First-principles data

Task: estimate the HSE06 result for HfRh [Pm$\bar{3}$m].
Answer: volume 17.1 Å³ per atom
In the lab, HfRh (Pm-3m) shows a volume of 16.80 Å³/atom (diffraction).

Task: estimate the r²SCAN+D3(BJ) result for 1T-TiSe$_{2}$ (ε_[11$\bar{2}$0] = +3.6%, uniaxial).
Answer: volume 22.2 Å³ per atom
Experiment gives unstrained TiSe2 (P-3m1) a volume of 21.60 Å³/atom (diffraction).

Task: estimate the r²SCAN result for Sc$_{6}$Ge [C2/c].
Answer: volume 22.9 Å³ per atom

Task: estimate the PBEsol result for Si$_{13}$C [Imm2] (external pressure of 20 GPa).
Answer: volume 15.8 Å³ per atom

Task: estimate the r²SCAN result for Zr$_{6}$CN$_{5}$ [C2/m].
Answer: volume 12.2 Å³ per atom

Task: estimate the HISS result for HfNb$_{2}$O$_{4}$ [I4$_{1}$/amd].
Answer: volume 10.9 Å³ per atom

Q: What does r²SCAN give for Sn$_{7}$S$_{6}$Se [R$\bar{3}$]?
A: The volume is 24.9 Å³ per atom.

Task: estimate the SevenNet-0 (machine-learned potential) result for Y$_{2}$NiAl$_{4}$Ge$_{2}$ [I4/mmm].
Answer: volume 18.7 Å³ per atom

Task: estimate the PBEsol result for Pt$_{2}$CuAl [P2/m] (ε_[001] = -1%, uniaxial).
Answer: volume 14.0 Å³ per atom

Task: estimate the MACE-MPA-0 (machine-learned potential) result for Co2HfSiGe [I4mm] (1 + 1 superlattice).
Answer: volume 14.0 Å³ per atom

Q: What does HSE06+D3 give for hexagonal InGaO$_{3}$ [P6$_{3}$/mmc]?
A: The volume is 11.3 Å³ per atom.
Experimentally, InGaO3 (P63/mmc) has a volume of 11.42 Å³/atom (diffraction).

Task: estimate the r²SCAN result for Y$_{4}$GeSe$_{3}$ [I4/mmm].
Answer: volume 24.4 Å³ per atom

Task: estimate the r²SCAN result for HfMn$_{2}$Ni$_{9}$ [P4/mmm].
Answer: volume 11.7 Å³ per atom

Task: estimate the r²SCAN result for Cu2Al5 [C2/c].
Answer: volume 15.2 Å³ per atom

Task: estimate the MS1 result for CdI2-type PdTe$_{2}$ (ε_[11$\bar{2}$0] = -1%, uniaxial).
Answer: volume 23.9 Å³ per atom
In experiments on unstrained PdTe2 (P-3m1), the volume is 23.90 Å³/atom (113 K, diffraction).

Q: What does HSE06 give for La$_{2}$ScAg [P4mm]?
A: The volume is 29.4 Å³ per atom.

Q: What does r²SCAN+rVV10 give for CH6CdCl3N3 [Pnma]?
A: The volume is 14.6 Å³ per atom.

Task: estimate the r²SCAN result for Mg$_{2}$STe [P3m1] ((0001)-plane biaxial strain: +1.5%).
Answer: volume 28.2 Å³ per atom

Task: estimate the r²SCAN result for Hf2NbCo [P4/mmm].
Answer: volume 18.0 Å³ per atom

Q: What does r²SCAN+D3(BJ)-ATM give for AuIn$_{4}$Sb [R$\bar{3}$m]?
A: The volume is 26.9 Å³ per atom.

Q: What does r²SCAN give for Ti$_{6}$O [P$\bar{3}$1c] ((10$\bar{1}$0)-plane biaxial strain: +3.6%)?
A: The volume is 15.9 Å³ per atom.
In the lab, unstrained Ti6O (P-31c) shows a volume of 15.49 Å³/atom (diffraction).

Task: estimate the r²SCAN+U result for Na$_{2}$Co$_{2}$F$_{7}$ [C2/m].
Answer: volume 12.5 Å³ per atom

Q: What does HISS+SOC give for BaZn$_{2}$N$_{2}$ [P$\bar{3}$m1]?
A: The volume is 14.4 Å³ per atom.

Task: estimate the r²SCAN result for PdAgZn$_{3}$ [P2$_{1}$/m].
Answer: volume 14.5 Å³ per atom